DFT results

Within r2SCAN meta-GGA, TmAg4Al (space group P63mc) is found to have an atomic volume of 18.5 A^3/atom. Within PBE+D3(BJ), ordered Mg₀.₅Zn₀.₅O (space group P4/mmm, no. 123) is found to have an orientationally averaged effective hole mass (harmonic average) of 0.752 m0. Within r2SCAN+U, CeYSc₂O₆ (space group Pmn2₁, no. 31) (remark: the magnetic order is undecided) is found to have a largest atomic magnetic moment of 0.92 μB, a Js of 0.00 T and a ferromagnetic stabilization energy relative to the lowest competing magnetic order of 0.0 meV per magnetic atom. Y₃Mn₄ZnAl (space group C2/m, no. 12) was studied in r2SCAN+rVV10, where its volumetric mass density equals 5.43 g/cm3, its cohesive energy equals 3.81 eV per atom and its DOS at EF equals 0.78 per eV per atom. Ho2MoSi2 (space group P4/mbm) was studied in a learned potential, Reuss's bound at 300 K, on a structure that the potential relaxed and DFT didn't, where its MLFF Reuss bound on the bulk modulus at T = 300 K equals 117.4 GPa. AgAuS (space group C2/m, no. 12) was studied in r2SCAN meta-GGA, where its ε_inf equals 9.11, its lowest optical phonon frequency at Γ equals 6 cm^-1 and its ω_max(Γ) with LO–TO splitting equals 376 cm^-1. MnFe2Pt9 (space group P4/mmm) was studied in AM05, where its N(E) within ~0.4 eV of EF equals 0.966 states/eV per atom, its spin polarization near the Fermi level equals -20.98 % and its maximum atom-resolved spin moment equals 3.756 μB. Within r2SCAN meta-GGA, K₂Be₂MnTe₄ (space group I222, no. 23) is found to have an atomic volume of 28.8 A^3/atom. Lu₃Si₃B₂H (space group P6̄2m, no. 189) was studied in r2SCAN meta-GGA, where its atomic volume equals 14.8 A^3/atom. TiPtZn₂ (space group Fm3̄m, no. 225) was studied in r2SCAN+rVV10, from the optical spectrum, where its plasma frequency of the Drude term equals 2.76 eV. Ni4IrSnP (space group P4/mmm) was studied in r2SCAN meta-GGA, where its formation energy per atom equals -0.31 eV per atom. Within r2SCAN meta-GGA, inverse perovskite Ti₃InC is found to have a N(E) within ~0.2 eV of EF of 0.632 states/eV per atom. Within DFT (PBE), Hf₂S₂SeTe (space group P3m1, no. 156) is found to have a N(E) within ~0.2 eV of EF of 0.224 states/eV per atom. Rb₂AgSbCl₆ (space group Fm3̄m, no. 225) was studied in HSE06 hybrid DFT, where its computed smallest valence-to-conduction band separation at the same k-point equals 3.28 eV, its volumetric mass density equals 3.32 g/cm3 and its E_compound − E_competing phases equals 11 meV per atom. Al2GaN3 (space group Immm) was studied in MACE-MPA-0 (machine-learned potential), where its lowest ω_opt(Γ) (< 0 if imaginary) equals 155.1 cm^-1. Y₃P₂Se (space group Immm, no. 71) was studied in r2SCAN meta-GGA, where its computed energy gap equals 0.00 eV. Within linear response in r2SCAN, Mg₂IrH₂ (space group Cmcm, no. 63) is found to have an electron-phonon coupling constant λ (r2SCAN) of 0.26. MgZn₂O₃ (space group P3m1, no. 156) was studied in PBEsol on HSE06 bands with spin–orbit coupling, where its electron mobility (directional average, 300 K) equals 209.6 cm2/V·s, its in-plane (basal) electron mobility at 300 K equals 208.0 cm2/V·s, its electron mobility (∥ c, 300 K) equals 212.6 cm2/V·s, its electron mobility μe in the loading direction at T = 300 K equals 212.6 cm2/V·s and its μn (⊥ stress, avg., 300 K) equals 208.0 cm2/V·s. zinc-blende BeTe (under 2 GPa) was studied in GLLB-SC, where its computed smallest valence-to-conduction band gap at the same k-point equals 4.780 eV. As measured, BeTe (zinc blende, F-43m) at ambient pressure has a smallest direct gap of 4.1 eV (300 K, optical reflection). HfZrTi2N4 (space group I-4m2) was studied in DFT (PBEsol) (remark: without LO-TO splitting), where its highest phonon wavenumber at q = 0 (without LO–TO splitting) equals 578 cm^-1. PdBr2 (space group C2/c) (temperature: 600) was studied in a constant relaxation time in r2SCAN with spin-orbit coupling, where its thermopower of the undoped material at 600 K equals -418 μV K⁻¹. Within WC, wurtzite ZnO (space group P63mc) is found to have an atomic volume of 11.9 A^3/atom. Experimentally, it has a volume of 11.80 Å³/atom (diffraction). Within r2SCAN with independent particles and HSE06's gap, at long wavelengths, Ca₂MgGaN₃ (space group Cm, no. 8) (gap: HSE06, wavelength: 589, thickness: 500) is found to have an index of refraction n(λ → ∞) at the independent-particle level of 2.31 and an independent-particle birefringence Δn in the long-wavelength limit of 0.085. Within HSE06@PBE, B2NP (space group P-4m2) (-0.5% uniaxial strain along [001]) is found to have a computed smallest valence-to-conduction band gap at the same k-point of 1.352 eV. Ca4Rh7As6 (space group Im-3m) was studied in DFT (PBE), where its net magnetization equals 0.00 μB/atom. U5P2S3 (space group R-3m) was studied in r2SCAN meta-GGA (remark: the magnetic order is undecided), where its largest atomic magnetic moment equals 2.25 μB, its absolute spin polarisation at the Fermi level equals 30 % and its ferromagnetic stabilization energy relative to the lowest competing magnetic order equals 9 meV per magnetic atom. Within r2SCAN meta-GGA, CsKMg2F6 (space group P63/mmc) is found to have a volumetric mass density of 3.76 g/cm3, an E_compound − E_competing phases of 57 meV per atom and a cohesive energy of 4.51 eV per atom. Within DFT (PBEsol), ZrAu₂ (space group I4/mmm, no. 139) is found to have a volumetric mass density of 14.71 g/cm3, an average nearest-neighbor distance ⟨dNN⟩ of 2.884 Å, an a of 3.542 Å, a unit-cell parameter c of 8.733 Å and a mean distance between the zirconium site and the 10 closest atoms of 2.903 Å. In the lab, it shows a = 3.53 Å (MoSi2 type). HgPb₅Bi₂ (space group I4/mmm, no. 139) was studied in r2SCAN meta-GGA, where its volumetric mass density equals 11.18 g/cm3, its E_compound − E_competing phases equals 35 meV per atom, its cohesive energy equals 2.35 eV per atom and its DOS at EF equals 0.49 per eV per atom. BeGeS₃ (space group P2₁, no. 4) was studied in HSE06 hybrid DFT, where its computed energy gap equals 3.25 eV. NiMnF₆ (space group I4/m, no. 87) was studied in r2SCAN+U, where its volumetric mass density equals 3.67 g/cm3 and its E_compound − E_competing phases equals 23 meV per atom. Within Vashishta (force field), zinc-blende InP (space group F-43m) (+1.2% uniaxial strain along [110]) is found to have an atomic volume of 25.4 A^3/atom. Experimentally, unstrained InP (F-43m) has a volume of 25.03 Å³/atom (diffraction).